{"compound": "HgCd3Cl8", "space_group": "#166", "system": "mercury interstitial (Hg_i)", "method": "hybrid DFT (HSE06)", "remark": "further charges may be stable", "(2+/+) CTL above the VBM [eV]": 2.40, "(2+/+) CTL below the CBM [eV]": 1.38, "(+/0) CTL above the VBM [eV]": 2.49, "(+/0) CTL below the CBM [eV]": 1.29}
{"compound": "film of niobium(110) on N-terminated ditantalum nitride (11−21)", "method": "r²SCAN+rVV10", "interfacial cleavage energy [J/m²]": 3.89, "min(W_sep, 2γ_metal) [J/m²]": 3.89, "contact angle (CA) [°]": 55.2, "equilibrium interface separation deq [Å]": 1.32}
{"compound": "GeIrTe", "space_group": "#14", "system": "electron transport", "method": "HSE06 with spin–orbit coupling", "600 K Seebeck coefficient when doped to 1e+18 carriers per cubic centimeter [uV/K]": -688, "600 K Seebeck coefficient when doped to 1e+19 carriers per cubic centimeter [uV/K]": -492, "600 K Seebeck coefficient when doped to 1e+20 carriers per cubic centimeter [uV/K]": -309, "600 K Seebeck coefficient when doped to 1e+21 carriers per cubic centimeter [uV/K]": -149}
{"compound": "Rb2LiSrCl5", "space_group": "#36", "method": "r²SCAN+rVV10", "mean Bader basin volume V_Bader of Rb [Å3]": 27.4, "mean Bader basin volume V_Bader of Li [Å3]": 3.8, "mean Bader basin volume V_Bader of Sr [Å3]": 18.8, "mean Bader basin volume V_Bader of Cl [Å3]": 36.8}
{"compound": "C12H4N2S2", "space_group": "#2", "method": "r²SCAN+rVV10", "single-crystal elastic constant C44 [GPa]": 2.9, "single-crystal elastic constant C55 [GPa]": 3.3, "single-crystal elastic constant C66 [GPa]": 8.6, "single-crystal elastic constant C14 [GPa]": 0.6, "single-crystal elastic constant C15 [GPa]": 0.3, "single-crystal elastic constant C16 [GPa]": -0.3}
{"compound": "C12H24Ba2Cl2N4NiO18", "space_group": "#2", "method": "r²SCAN+U+rVV10", "principal component of the electric field gradient at the barium site [×10²¹ V/m²]": 4.43, "asymmetry parameter η of the Ba EFG tensor": 0.20, "magnitude of CQ(Ba) [MHz]": 25.3, "highest ν_NQR(Ba) [MHz]": 12.7, "principal component of the electric field gradient at the nickel site [×10²¹ V/m²]": -3.92, "asymmetry parameter η of the Ni EFG tensor": 0.98}
{"compound": "BaRhSbO6", "space_group": "#149", "method": "DFT (r2SCAN)", "AFM–PM transition temperature TN [K]": 35, "magnetic transition temperature from mean-field theory (MFT) [K]": 44, "Curie–Weiss temperature [K]": 15, "energy width of the spin-wave spectrum [meV]": 16, "maximum spin-wave velocity [km s⁻¹]": 3.7}
{"compound": "RuAsSe", "space_group": "#4", "system": "arsenic vacancy (VAs), at (0.35, 0.63, 0.38), Wyckoff 2a", "method": "r²SCAN with HSE06 band edges", "number of unpaired electrons per defect of charge 0": 1, "number of unpaired electrons per defect of charge -1": 0.00}
{"compound": "LiZnBN2", "space_group": "#119", "method": "DFT (r2SCAN)", "elastic modulus C13 [GPa]": 83.91, "elastic modulus C33 [GPa]": 236.1, "elastic modulus C44 [GPa]": 12.10, "νH": 0.372, "polycrystalline P-wave velocity [km s⁻¹]": 6.706, "S-wave velocity of the polycrystalline material [km s⁻¹]": 3.028}
{"compound": "Ba2FeWO6", "space_group": "R-3m", "method": "r²SCAN+U", "mean atomic volume [Å3/atom]": 14, "measured": "Ba2FeWO6 (I4/mmm): volume = 13.38 Å³/atom (diffraction)"}
{"compound": "Cs2Mg3Te4", "space_group": "Ibam", "system": "Li on Mg's site", "method": "the study of a defect (r²SCAN+rVV10, along one configuration coordinate)", "acceptor-related photoluminescence bandwidth (room temperature) [eV]": 0.48, "defect Huang-Rhys factor S": 44.4}
{"compound": "In3Al2P5", "space_group": "#119", "system": "(001) plane strained biaxially by +2%", "method": "rVV10", "calculated E_gap [eV]": 0.9, "measured": "In3Al2P5 (alloy, P63mc): band gap = 2.23 eV (nanostructure, 300 K, photoluminescence)"}
{"compound": "C30H18N4O6", "space_group": "#1", "method": "r²SCAN+rVV10", "electron m* at 3° relative to [011] [m₀]": 2.9, "effective electron mass at 7° to the a* axis [m₀]": 8.2, "electron m* at 26° relative to [01−1] [m₀]": 31}
{"compound": "MgAu5In2", "space_group": "#139", "method": "DFT (r2SCAN)", "ωp [eV]": 7.41, "Fermi-surface rms average of vF [×10⁵ m/s]": 12.2, "electrical resistivity times electron MFP [×10⁻¹⁶ Ω m²]": 11.4, "lowest free-carrier plasma energy [eV]": 6.54, "maximum plasma energy ħω_p [eV]": 7.81, "resistivity–mean free path product along the best axis [×10⁻¹⁶ Ω m²]": 10.5}
{"compound": "HfTi2AuN", "space_group": "#123", "method": "DFT (r2SCAN)", "electronic density of states N(EF) with SO coupling [per eV per atom]": 0.46}
{"compound": "Tm3Sb5O12", "space_group": "#217", "method": "DFT (r2SCAN)", "bulk modulus B0 [GPa]": 77}
{"compound": "Hf4Ir3Zn", "space_group": "I4/mmm", "method": "DFT (r2SCAN)", "remark": "metallic, and in good metals electrons carry most of the heat", "K/G": 3.12, "speed of sound (longitudinal) [km s⁻¹]": 3.85, "transverse acoustic velocity [km s⁻¹]": 1.82, "average sound velocity [km s⁻¹]": 2.05, "Debye temperature TD [K]": 233, "theoretical minimum κL [W/mK]": 0.61}
{"compound": "orthorhombic lithium manganese(III) oxide", "method": "r²SCAN+U", "rms atomic displacement of lithium per Cartesian direction at 298 K [Å]": 0.138, "rms atomic displacement of manganese per Cartesian direction at 298 K [Å]": 0.065, "rms atomic displacement of oxygen per Cartesian direction at 298 K [Å]": 0.081}
{"compound": "Mg2B24C", "space_group": "P-4n2", "system": "at 300 K", "method": "DFT (r2SCAN)", "Λ_median of heat-carrying phonons [nm]": 38, "v_median of heat-carrying phonons [km s⁻¹]": 6.4, "κ-weighted median phonon relaxation time [ps]": 6.5}
{"compound": "Mg2Ni3IrSi4", "space_group": "#115", "method": "DFT (r2SCAN)", "unscreened plasma energy of the conduction electrons [eV]": 4.77, "lowest principal unscreened plasma frequency [eV]": 3.30, "lowest plasmon energy ħω_pl [eV]": 19.05, "negative of the ratio of the real to the imaginary part of the permittivity at 633 nm": 0.19, "absorptance averaged over the solar spectrum in the opaque limit [%]": 38, "visible light transmission (VLT) through a 10 nm film [%]": 21}
{"compound": "Sr2Au6Si", "space_group": "#225", "method": "hybrid DFT (HSE06)", "calculated E_gap [eV]": 0.0}
{"compound": "CdZn7Se8", "space_group": "#216", "method": "DFT (r2SCAN)", "direction-averaged coefficient of linear thermal expansion (CLTE) at 300 K [10⁻⁶/K]": 7.8, "average linear CTE (300–1000 K) [10⁻⁶/K]": 8.3, "full-QHA average linear expansion coefficient α at 300 K [10⁻⁶/K]": 8.1, "mode-averaged Grüneisen parameter ⟨γ⟩ at T = 300 K": 0.87, "thermal pressure coefficient at 300 K [MPa/K]": 1.5, "ΔVZP/V_static [% of volume]": 0.39}
{"compound": "AcPtSnO6", "space_group": "#163", "method": "DFT (r2SCAN)", "calculated fundamental gap including spin–orbit effects [eV]": 0.00}
{"compound": "rhombohedral tetracesium lead hexabromide", "method": "r²SCAN+rVV10", "G-modulus [GPa]": 8.0, "Young's modulus of elasticity [GPa]": 20.2, "Poisson's ratio (μ)": 0.26, "density [g/cc]": 4.40, "hydrostatic bulk modulus [GPa]": 14.2, "universal anisotropy index (5G_V/GR + KV/KR − 6)": 0.25, "measured": "bulk modulus = 10.5 GPa (single crystal, high-pressure single-crystal XRD)"}
{"compound": "Ba2Al2O5", "space_group": "Imma", "system": "O vacancy, site 4c at 0.25 0.25 0.25", "method": "r²SCAN with HSE06 band edges", "remark": "further charges may be stable; The perfect crystal gains by a distortion that a defect or a carrier set off in another calculation, so it is probably unstable at 0 K, and these numbers are for the undistorted form; From another starting structure this defect rearranged the whole cell, so a lower form exists, its energies are upper limits, and its levels may be wrong", "ZPL (e⁻ capture at q = +2) [eV]": 2.27, "dFC (electron capture, initial charge state +2) [eV]": 1.51, "avg. phonon energy (e⁻ capture at q = +2) [meV]": 43, "lower limit on the Huang–Rhys factor for electron capture by a center of charge +2": 35.5, "classical ΔEb for nonradiative electron capture at charge +2 [eV]": 0.10, "emission peak energy for radiative electron capture in charge state +2 [eV]": 0.76}
{"compound": "BaMg11Al", "space_group": "C2/m", "method": "DFT (r2SCAN)", "barium 5p occupation number per atom": 6.0, "Ba 5p-band center vs. EF (occupied states) [eV]": -13.64, "aluminum 3p occupation number per atom": 3.7, "Al 3p-band center vs. EF (occupied states) [eV]": -2.35}
{"compound": "CuAl4Sb3Te2", "space_group": "#119", "system": "temperature: 300", "method": "DFT (r2SCAN)", "highest principal lattice thermal conductivity (LTC) at 300 K from an r2SCAN phonon BTE calculation [W/mK]": 18.24, "r2SCAN-BTE orientationally averaged lattice thermal conductivity at 300 K in the isotopically pure limit [W/mK]": 15.79, "4ph scattering rate Γ_4ph normalised by the total rate for heat-carrying modes at 300 K (BTE with r2SCAN force constants) [%]": 18.7, "phonon MFP at 50% of cumulative κL at 300 K from the Boltzmann transport equation with r2SCAN [nm]": 115.5, "lattice thermal conductivity along the a axis at 300 K from the Boltzmann transport equation with r2SCAN [W/mK]": 18.24, "lattice contribution to the thermal conductivity along b at 300 K (Boltzmann transport, r2SCAN meta-GGA) [W/mK]": 18.24}
{"compound": "Mg3In2Sn4", "space_group": "C2/m", "method": "DFT (r2SCAN)", "mean atomic volume [Å3/atom]": 25}
{"compound": "Ta2Cr2CoNi", "space_group": "Amm2", "method": "DFT (r2SCAN)", "DOS at the Fermi level [per eV per atom]": 0.96}
{"compound": "CsSmZnTe3", "space_group": "#63", "method": "r²SCAN+rVV10", "mean atomic volume [Å3/atom]": 36, "measured": "volume = 36.31 Å³/atom (153 K, diffraction)"}
{"compound": "pyrophanite (manganese titanate)", "method": "HSE06, on the structure from r²SCAN+U, of the electrons alone, at long wavelengths", "index of refraction": 2.248, "Δn": 0.175, "measured": "refractive index = 2.21 (pyrophanite, single crystal, at 589 nm, along c, relative to air), size of the birefringence = 0.27 (pyrophanite, at 589 nm)"}
{"compound": "BaNpTaO6", "space_group": "P-31c", "method": "DFT (r2SCAN)", "formation energy relative to the convex hull [meV atom⁻¹]": 96, "atomization energy per atom [eV per atom]": 6.74, "density [g/cc]": 7.13, "ΔEf with SOC [eV per atom]": -3.256}